{"formula": "γ-MoC", "case": "at 5 GPa", "xc": "DFT-PBE", "lowest zone-center optical phonon frequency (negative if imaginary) [cm^-1]": 539.8}
{"formula": "SnO", "case": "2D sheet, isotropic in-plane strain of +0.5%", "xc": "DFT (LDA)", "lowest zone-center optical phonon frequency (negative if imaginary) [cm^-1]": 95.89}
{"formula": "alpha-Ti", "case": "under biaxial strain of -3.6% in the (0001) plane, other dimensions fixed", "experiment": "unstrained Ti (P63/mmc): resistivity 48 μΩ cm (single crystal, along c, 273 K); unstrained Ti (hexagonal, P63/mmc): resistivity 45.4 μΩ cm (single crystal, in the basal plane, 298 K)", "xc": "DFT-PBEsol", "lowest zone-center optical phonon frequency (negative if imaginary) [cm^-1]": 115.3, "ρ_ph(300 K) in the ab plane [micro-ohm cm]": 45.42, "c-axis resistivity due to electron-phonon scattering at 300 K [micro-ohm cm]": 37.59, "average distance an electron travels between collisions at 300 K [nm]": 2.979}
{"formula": "WCo2Al", "sg": "P4/mmm", "xc": "DFT-PBEsol", "lowest zone-center optical phonon frequency (negative if imaginary) [cm^-1]": 156.7, "ρ_ph(300 K) in the ab plane [micro-ohm cm]": 11.13, "c-axis resistivity due to electron-phonon scattering at 300 K [micro-ohm cm]": 7.083, "average distance an electron travels between collisions at 300 K [nm]": 16.23}
{"formula": "ScAlN2", "sg": "R-3m", "xc": "PET-OMat-S (machine-learned potential)", "lowest zone-center optical phonon frequency (negative if imaginary) [cm^-1]": 158.9}
{"formula": "VNb2CN2", "sg": "P-6m2", "xc": "DFT-PBEsol", "lowest zone-center optical phonon frequency (negative if imaginary) [cm^-1]": 164.2, "ρ_ph(300 K) in the ab plane [micro-ohm cm]": 11.79, "c-axis resistivity due to electron-phonon scattering at 300 K [micro-ohm cm]": 72.69, "EPC constant λ": 0.223, "average distance an electron travels between collisions at 300 K [nm]": 9.296}
{"formula": "InGaNSb", "sg": "R3m", "xc": "DFT-r2SCAN", "lowest zone-center optical phonon frequency (negative if imaginary) [cm^-1]": 61.59}
{"formula": "TiMo3", "sg": "Cmmm", "xc": "PET-OMat-S (machine-learned potential)", "lowest zone-center optical phonon frequency (negative if imaginary) [cm^-1]": 101.2}
{"formula": "Li2AgAl", "sg": "F-43m", "xc": "DFT (LDA)", "lowest zone-center optical phonon frequency (negative if imaginary) [cm^-1]": 190.0}
{"formula": "AlB2-type ScB2", "sg": "P6/mmm", "case": "biaxial ε_∥ = -1.6%, (10-10) plane", "xc": "CHGNet 0.3.0 (machine-learned potential)", "lowest zone-center optical phonon frequency (negative if imaginary) [cm^-1]": 299.0}
{"formula": "A15 Mo3Ir", "case": "keeping the Nb3Ir lattice", "xc": "DFT-r2SCAN", "lowest zone-center optical phonon frequency (negative if imaginary) [cm^-1]": 64.60}
{"formula": "LiIrAl2", "sg": "Fm-3m", "xc": "DFT (LDA)", "lowest zone-center optical phonon frequency (negative if imaginary) [cm^-1]": 212.6}
{"formula": "half-Heusler LiMgAs", "case": "at 5 GPa", "xc": "DFT-PBEsol", "lowest zone-center optical phonon frequency (negative if imaginary) [cm^-1]": 283.2}
{"formula": "wurtzite InN", "sg": "P6_3mc", "xc": "PET-OMat-S (machine-learned potential)", "lowest zone-center optical phonon frequency (negative if imaginary) [cm^-1]": 88.04}
{"formula": "GaScO3", "sg": "R32", "xc": "MACE-MPA-0 (machine-learned potential)", "lowest zone-center optical phonon frequency (negative if imaginary) [cm^-1]": 156.2}
{"formula": "fluorite-type LuH2", "case": "under biaxial strain of +2.25% in the (001) plane, other dimensions fixed", "xc": "PET-MAD-S 1.6 (machine-learned potential)", "lowest zone-center optical phonon frequency (negative if imaginary) [cm^-1]": 999.9}
{"formula": "hcp Re", "sg": "P6_3/mmc", "case": "biaxial ε_∥ = -2.4%, (0001) plane", "xc": "DFT-r2SCAN", "lowest zone-center optical phonon frequency (negative if imaginary) [cm^-1]": 87.86}
{"formula": "wurtzite ZnS", "xc": "DFT-PBEsol", "lowest zone-center optical phonon frequency (negative if imaginary) [cm^-1]": 68.36}
{"formula": "TiVB2", "sg": "P4/mmm", "xc": "MACE-MPA-0 (machine-learned potential)", "lowest zone-center optical phonon frequency (negative if imaginary) [cm^-1]": 197.5}
{"formula": "LiN3", "sg": "R-3m", "xc": "SevenNet-l3i5 (machine-learned potential)", "lowest zone-center optical phonon frequency (negative if imaginary) [cm^-1]": 127.1}
{"formula": "NiAs-type ScTe", "case": "under uniaxial strain of +2.4% in the [0001] direction", "xc": "MACE-MPA-0 (machine-learned potential)", "lowest zone-center optical phonon frequency (negative if imaginary) [cm^-1]": 107.0}
{"formula": "TiWPtCu", "sg": "P4mm", "xc": "PET-OMAD-S (machine-learned potential)", "lowest zone-center optical phonon frequency (negative if imaginary) [cm^-1]": 143.1}
{"formula": "antifluorite Li2Se", "xc": "DFT-PBEsol", "lowest zone-center optical phonon frequency (negative if imaginary) [cm^-1]": 288.1, "average κ_L at 300 K [W/m-K]": 11.08, "average lattice thermal conductivity of the isotopically pure crystal at 300 K [W/m-K]": 12.11}
{"formula": "zinc blende AlAs", "sg": "F-43m", "case": "under uniaxial strain of +1.5% in the [001] direction", "xc": "GFN1-xTB (tight binding)", "lowest zone-center optical phonon frequency (negative if imaginary) [cm^-1]": 334.5}
{"formula": "Cs2PdF6", "sg": "Fm-3m", "xc": "DFT-r2SCAN", "lowest zone-center optical phonon frequency (negative if imaginary) [cm^-1]": 64.83}
{"formula": "AuAg2Sn", "sg": "P3m1", "xc": "SevenNet-0 (machine-learned potential)", "lowest zone-center optical phonon frequency (negative if imaginary) [cm^-1]": 34.41}
{"formula": "WVN2", "sg": "P-6m2", "xc": "PET-OMAD-S (machine-learned potential)", "lowest zone-center optical phonon frequency (negative if imaginary) [cm^-1]": 209.9}
{"formula": "AuGa2", "sg": "Fm-3m", "case": "at 5 GPa", "xc": "PBE+D3", "lowest zone-center optical phonon frequency (negative if imaginary) [cm^-1]": 157.8}
{"formula": "TiNi2Pt", "sg": "Fm-3m", "xc": "EAM (force field)", "lowest zone-center optical phonon frequency (negative if imaginary) [cm^-1]": 155.4}
{"formula": "HfMoN", "sg": "P3m1", "xc": "DFT-r2SCAN", "lowest zone-center optical phonon frequency (negative if imaginary) [cm^-1]": 128.8}
{"formula": "HfTaC2", "sg": "P4/mmm", "xc": "DFT-r2SCAN", "lowest zone-center optical phonon frequency (negative if imaginary) [cm^-1]": 159.5}
{"formula": "NaMoO2", "sg": "R-3m", "xc": "DFT-PBEsol", "lowest zone-center optical phonon frequency (negative if imaginary) [cm^-1]": 190.8}